K4Er3ScO8 in R-3m, O vacancy, site 18h at 0.16 0.84 0.56 by HSE06 (remark: further charges may be stable; 4f levels left out) → double donor level (+/2+) above Ev 2.74 eV, double donor level (+/2+) below Ec 2.76 eV, donor level (0/+) above Ev 4.20 eV, donor level (0/+) below Ec 1.30 eV
Li2PbTeO6 in Pnn2 by HSE06 → calculated energy band gap 3.1 eV
Ca3IrC4 in C2/m by r²SCAN → second-order elastic constant C44 35.4 GPa, second-order elastic constant C55 53.6 GPa, second-order elastic constant C66 19.3 GPa, second-order elastic constant C15 -43.0 GPa, second-order elastic constant C25 14.1 GPa, second-order elastic constant C35 13.6 GPa
ilmenite CdTiO3 by r²SCAN → position of the strongest infrared absorption band 396 1/cm, integrated IR intensity (strongest peak) 1584 km/mol, IR intensity summed over all modes 6012 km/mol, frequency of the highest polar LO mode 743 1/cm
Cd3ZnSe4 in P-43m, temperature: 300 by r2SCAN+rVV10 → lattice contribution to the thermal conductivity at 300 K, maximized over direction (Boltzmann equation, r2SCAN functional) 4.86 W/(m·K), direction-averaged phonon thermal conductivity of the isotopically pure crystal at 300 K from the Boltzmann transport equation with r2SCAN 4.93 W/(m·K), 4-phonon to total scattering rate ratio τ_4ph⁻¹/τ_tot⁻¹ for heat-carrying modes at 300 K (r2SCAN with dispersion correction) 28 %, phonon mean-free-path at a normalised accumulated thermal conductivity of 0.5 at 300 K (Peierls–Boltzmann equation, r²SCAN) 101.8 nm, BTE-calculated LTC along the a axis at 300 K using r2SCAN 4.86 W/(m·K), r2SCAN lattice thermal conductivity κL in the b direction at 300 K from the phonon Boltzmann equation 4.86 W/(m·K)
24.2Al2O3–43.8HfO2–18.8Ta2O5–13.3Y2O3 glass (mol%) by r2SCAN+rVV10 (remark: a learned potential made the glass) → volumetric mass density 6.886 g cm⁻³, E 131.027 GPa, average cation coordination number 5.829, mean bond distance 2.048 Å, formation energy per atom (E_form) -3.431 eV per atom
Fe4CoIr in C2/m by r²SCAN → resistivity–mean free path product along the worst axis 12.3 ×10⁻¹⁶ Ω m², current spin polarisation P 48 %
Ta4Ir5Sb5 in I-4 by r²SCAN → second-order elastic constant C16 -10.8 GPa
Mg3Zr2 in R-3m, (0001) plane strained biaxially by +1% by GGA-PBEsol → mean density of states in a window of roughly ±0.2 eV centred on EF 0.765 states/eV per atom, E_strained − E_unstrained 1.392 meV atom⁻¹, avg. in-plane stress (+ = tension) 1.106 GPa
W2MoSe6 in P-6m2, (0001) plane strained biaxially by -0.75% by rev-vdW-DF2 → reciprocal of the direction-averaged inverse hole effective mass 1.068 m_0, E_strained − E_unstrained 1.712 meV atom⁻¹, avg. in-plane stress (+ = tension) -1.652 GPa
Ti4AlSiC2 in P-6m2 by GGA-PBEsol → volume 13 Å³ per atom
BeAl15Hf7O36(AsO4) in P1 by r2SCAN0 → ρ_calc 5.67 g cm⁻³, ΔE vs. competing phases 123 meV atom⁻¹
F-43m ZnS(100) on P42/nmc HfO2(001), fit 2 by r2SCAN+rVV10 with HSE06 band edges → valence band step from the substrate to the film 3.14 eV, conduction band step from the substrate to the film 0.236 eV
Sr2PdCuSb2 in P-6m2 by r2SCAN+rVV10 → lightness (L*) 69, redness (a*) 1, CIE 1976 b* coordinate -2, chroma (C*ab) 2
beta1-NiZn in P4/mmm by r²SCAN → total magnetic moment per atom 0.0 μ_B/atom
β-V2O5 in P21/m by PET-MAD-S 1.6+D3(BJ) (machine-learned potential) (remark: without LO-TO splitting) → ω_max(Γ) 1057 1/cm; vs measured: highest zone-centre phonon = 1017 cm⁻¹ (powder, Raman spectroscopy)
P213 OsSi(110) on F-43m AlP(110) by r2SCAN+rVV10 → ideal work of separation (W_sep) 2.12 J m⁻², shortest nearest-neighbor distance across the interface 2.16 Å, interface dipole barrier 0.848 eV
MgHfF6 in Fm-3m by r²SCAN (remark: has imaginary modes) → εs 5
(C12H14N2)Br2 in P-1 by r2SCAN+rVV10 → conduction-band density-of-states effective mass 4.9 m_0, effective density of states for electrons at T = 300 K 2.7e+20 per cm³, energy distance from the lowest conduction band to the next 0.25 eV, valence-band hole effective mass 5.9 m_0, hole DOS mass mdh 13 m_0, valence-band effective DOS at 300 K 1.1e+21 per cm³
InPS in C2/m by GW (G0W0@r2SCAN) → calculated direct band gap 2.069 eV
I4/mmm TiAl3(001) on P-4m2 AlInAs2(001) [zincblende (100)] by r2SCAN+rVV10 → shortest nearest-neighbor distance across the interface 2.53 Å, interface dipole barrier 0.347 eV
Hg2GeO4(001) slab in Fddd by r²SCAN → surface energy per unit area 0.4 J m⁻²
Mg3Zn2Se2Te3 in Imm2 by PET-OMat-S (machine-learned potential) (remark: without LO-TO splitting) → ω_max(Γ) 304 1/cm
Ge3AsP2 in C2/m by r2SCAN with spin–orbit coupling (remark: The undoped crystal's own electrons and holes change the coefficient by 10 μV/K or more up to 10¹⁹ per cm³ at 900 K, and the second set's often at heavier doping and lower temperature too. Those values hang on the gap, and on giving electrons and holes the same relaxation time. r2SCAN usually makes a gap too narrow. HSE06 gives these bands a gap of 1.07 eV) → Seebeck coefficient α (undoped, direction of maximum σ, T = 600 K) 421 μV K⁻¹, Seebeck coefficient α (undoped, direction of maximum σ, T = 900 K) 264 μV K⁻¹, Seebeck coefficient S of the undoped material at 600 K along the axis of second-highest conductivity -249 μV K⁻¹, Seebeck coefficient S of the undoped material at 900 K along the axis of second-highest conductivity -187 μV K⁻¹, intrinsic S at T = 600 K along the principal axis with the smallest σ -696 μV K⁻¹, intrinsic S at T = 900 K along the principal axis with the smallest σ -572 μV K⁻¹
Hf16.67Si16.67O66.67 glass, point defect W_Hf, site-averaged by HSE06 (remark: this method failed its lab check; a learned potential made the glass) → U_eff (q = +1) 0.97 eV, U_eff (q = 0) 1.00 eV
PbTiO3 in Cc by r²SCAN → 2p orbital population per O atom (occupied states) 4.9, mean energy of the filled oxygen 2p states measured from the valence band edge -2.30 eV
Co2Pd4As3 in Amm2 by r²SCAN → Im ε_inter at ħω = 0.5 eV 35, Im ε_inter at ħω = 0.75 eV 39, Im ε_inter at ħω = 1 eV 37, Im ε_inter at ħω = 1.25 eV 33, Im ε_inter at ħω = 1.5 eV 27, Im ε_inter at ħω = 2 eV 21
ScAu2Zn2Ga2 in R-3m by r²SCAN → bare plasma frequency ωpl 4.94 eV, r.m.s. Fermi speed 7.78 ×10⁵ m/s, ρ0λ product 16.2 ×10⁻¹⁶ Ω m², lowest plasma frequency ωp 4.73 eV, maximum Drude plasma frequency 5.04 eV, ρ × λ (best axis) 16.0 ×10⁻¹⁶ Ω m²
C6H8NNaO5 in Ima2 by r2SCAN+rVV10 → electron m* (∥ b) 2.6 m_0, effective electron mass in the c direction 4.3 m_0, electron effective mass along [100] 4.4 m_0
film of tetragonal Si3Ge(112) [diamond structure (110)] on cubic RuTe2(110) by r2SCAN+rVV10 → ideal work of separation (W_sep) 1.78 J m⁻², shortest nearest-neighbor distance across the interface 2.40 Å, interface dipole barrier 0.46 eV
La3Pd7Ge4 in Immm by r²SCAN → calculated energy band gap 0.0 eV
Mg3HgO4 in Pmn21 by HSE06 → electronic part of the relative permittivity (εel) 3.52, refractive index n 1.88, birefringence δ 0.057, electronic zero-frequency reflectivity R(0) 0.093, αe 11.4 Å³ per formula unit